First-principles data

rhombohedral HfTiZn17 (R3m) by r²SCAN → sizes of spin moments (with spin-orbit coupling, Ti) 1.04 μB
P21/c La2SiO5(100) on Fm-3m SrCl2(110) by r2SCAN+rVV10 with HSE06 band edges → valence offset (film less substrate) 0.45 eV, conduction offset (film less substrate) 0.05 eV
Ba2B6O9(OH)4 (P21) by GGA-PBEsol → volume 9.8 Å³/atom [measured: volume = 9.86 Å³/atom (296 K, diffraction)]
Na3SmBr6 (R-3) by r2SCAN+rVV10 → electron mass (in the ab plane) 4.2 m_e, electron mass (along c) 5.5 m_e
orthorhombic CdSiAsP (I2_12_12_1), calculated at 600 K by r²SCAN → lattice thermal conductivity within one 100 nm grain (a) 2.0 W/(m K), lattice thermal conductivity within one 100 nm grain (b) 1.9 W/(m K), lattice thermal conductivity within one 100 nm grain (c) 1.6 W/(m K)
Al2Sn2O5 (P21) by r2SCAN+rVV10 → formation energy -2.48 eV/atom
tetragonal Fe2CoRh (P4/mmm) by r2SCAN + SOC → spin magnetisation 2.15 T
triclinic Mg3Fe4V6O24 (P-1), (021) surface, a half layer of O termination above O, O, O, O, a half layer of O and O by r2SCAN+U → surface energy 0.60 J/m2
tetragonal AcTeCl (P4/nmm) by r2SCAN+rVV10 shifted to the HSE06 gap → calculated onset above band gap 0.62 eV, onset of direct absorption at 10 per μm 3.63 eV, direct absorption at 589 nm 0.66 per μm, efficiency of an ideal solar cell 0.5 μm thick by direct absorption 14.4 %
orthorhombic Ca2Y2AgAuTe6 (Amm2) by r2SCAN+D3(BJ)-ATM → formation energy -1.34 eV/atom
trigonal MgAl2Ge2 (P-3m1) by r²SCAN → bulk modulus 67 GPa
rhombohedral KRbCdSnCl6 (R3) by optB88-vdW (remark: doubtful: it includes the strain energy of another functional's geometry) → energy of mixing from Rb2CdSnCl6 and K2CdSnCl6 in the R-3 structure 1.110 meV/atom
monoclinic AgCrTeO6 (Cc) by r²SCAN → field gradient Vzz (Ag) -10.5 ×10²¹ V/m², field gradient's asymmetry (Ag) 0.33, field gradient Vzz (Cr) -5.36 ×10²¹ V/m², field gradient's asymmetry (Cr) 0.31, quadrupole coupling size (Cr) 19.4 MHz, highest NQR line (Cr) 9.87 MHz
orthorhombic CoNi2B (Cmcm), (110) surface, 5.2 Å thick by GGA-PBEsol → mean distance to the nearest neighbour 1.954 Å, distance between the film's outermost nuclei 4.266 Å, shortest distance between two atoms 1.920 Å
β-SiB3 by r²SCAN → band edge's slope at 300 K (conduction edge at a fixed lattice) -0.08 meV/K, band edge's zero point shift (conduction edge at a fixed lattice) -36 meV, band edge's shift at 300 K (conduction edge at a fixed lattice) -49 meV
tetragonal TaW3 (P4/mmm) by HISS (remark: without LO-TO splitting) → highest zone-center phonon 230 cm-1
tetragonal Cd5TeS4 (I-4m2), free holes by r2SCAN + SOC (remark: The undoped crystal's own electrons and holes change the coefficient by 10 μV/K or more up to 10¹⁸ per cm³ at 900 K, and the second set's often at heavier doping and lower temperature too. Those values hang on the gap, and on giving electrons and holes the same relaxation time. r2SCAN usually makes a gap too narrow. HSE06 gives these bands a gap of 1.21 eV) → Seebeck coefficient at 300 K (doping 1e+18 per cm³) 496 μV/K, Seebeck coefficient at 300 K (doping 1e+19 per cm³) 305 μV/K, Seebeck coefficient at 300 K (doping 1e+20 per cm³) 177 μV/K, Seebeck coefficient at 300 K (doping 1e+21 per cm³) 67 μV/K
C15b MgYNi4, uniaxially strained by +2% along [110] by PET-OMat-S (machine-learned potential) → energy relative to the unstrained cell 2.724 meV/atom, uniaxial stress, positive in tension 3.048 GPa
monoclinic RbTlMgCl4 (P2_1/m) by r2SCAN+rVV10 → energy above hull 55 meV/atom, cohesive energy 3.40 eV/atom, density 3.67 g/cm³, formation energy with spin-orbit coupling -1.914 eV/atom
hexagonal Zr5CoPb3 (P6_3/mcm) by r²SCAN → mean Bader basin volume (Zr) 17.0 Å³, mean Bader basin volume (Co) 19.5 Å³, mean Bader basin volume (Pb) 30.7 Å³
tetragonal MgNi2Ga (P4/mmm) by HSE (remark: doubtful: it includes the strain energy of another functional's geometry) → formation energy -0.35 eV/atom
hexagonal La6ZnSb2 (P-62m), neutral missing antimony atom (VSb), Sb-rich conditions by r2SCAN+rVV10 → formation energy 4.29 eV
orthorhombic HfTe5 (Cmcm) by r2SCAN + SOC (remark: The undoped crystal's own electrons and holes change the coefficient by 10 μV/K or more up to 10¹⁹ per cm³ at 300 K, up to 10²⁰ at 600 K and up to 10²⁰ at 900 K, and the second set's often at heavier doping and lower temperature too. Those values, of which some even have their sign reversed, hang on the gap, and on giving electrons and holes the same relaxation time. r2SCAN can close a real gap. HSE06 gives these bands a gap of 0.06 eV) → undoped Seebeck coefficient (c, 300 K) -133 μV/K, undoped Seebeck coefficient (c, 600 K) -140 μV/K, undoped Seebeck coefficient (c, 900 K) -125 μV/K
SrCoNbO5 (C2/c) by r2SCAN+U → Neel temperature 48 K, mean field temperature 74 K, Curie Weiss temperature -82 K, magnon bandwidth 9.6 meV, fastest magnon speed 5.2 km/s, slowest magnon speed 2.2 km/s
4H-SiC, defect pair of a magnesium-for-silicon substitution and a gallium-for-silicon substitution (MgSi–GaSi) by r²SCAN → binding energy (positive if they attract) (Ga_Si(-1) + Mg_Si(+1) → Ga_Si–Mg_Si(0)) 0.40 eV, binding energy (positive if they attract) (Ga_Si(-1) + Mg_Si(0) → Ga_Si–Mg_Si(-1)) 0.05 eV, binding energy (positive if they attract) (Ga_Si(-1) + Mg_Si(-1) → Ga_Si–Mg_Si(-2)) -0.33 eV, binding energy (positive if they attract) (Ga_Si(-1) + Mg_Si(-2) → Ga_Si–Mg_Si(-3)) -1.00 eV
Ti3GaC2 MAX phase, free holes by HSE06 + SOC → Seebeck coefficient at 600 K (doping 1e+18 per cm³) 15 μV/K, Seebeck coefficient at 600 K (doping 1e+19 per cm³) 15 μV/K, Seebeck coefficient at 600 K (doping 1e+20 per cm³) 15 μV/K, Seebeck coefficient at 600 K (doping 1e+21 per cm³) 14 μV/K
CsFeMo2O8 (P-3) by r2SCAN+U → field gradient Vzz (Mo) 2.90 ×10²¹ V/m², field gradient's asymmetry (Mo) 0.01, quadrupole coupling size (Mo) 1.54 MHz, highest NQR line (Mo) 0.463 MHz
YCoAl2 (Cmcm) by r²SCAN → elastic constant (C11) 175 GPa, elastic constant (C12) 64.7 GPa, elastic constant (C13) 85.4 GPa, elastic constant (C22) 117 GPa, elastic constant (C23) 62.0 GPa, elastic constant (C33) 167 GPa
tetragonal AgCuCdSnSe4 (I-4) by r2SCAN+rVV10 → bulk over shear modulus 3.60, longitudinal sound speed 3.70 km/s, transverse sound speed 1.67 km/s, mean sound speed 1.88 km/s, Debye temperature 189 K, minimum lattice thermal conductivity 0.45 W/(m K)
tetragonal Sr2MnCu3Ge4 (P-4m2) by r²SCAN → nearest neighbours (Cu–Ge) 2.51 Å, nearest neighbours (Mn–Ge) 2.53 Å, nearest neighbours (Sr–Cu) 3.26 Å
tetragonal Ta2MoLi (P4/mmm) by r²SCAN → resistivity at 300 K 25.3 μΩ cm
triclinic Li2TlMnCl8 (P-1) by r2SCAN+U → hole mass (at 22° from [101]) 1.9 m_e, hole mass (at 12° from [1−10]) 3.9 m_e, hole mass (at 19° from [11−1]) 9.8 m_e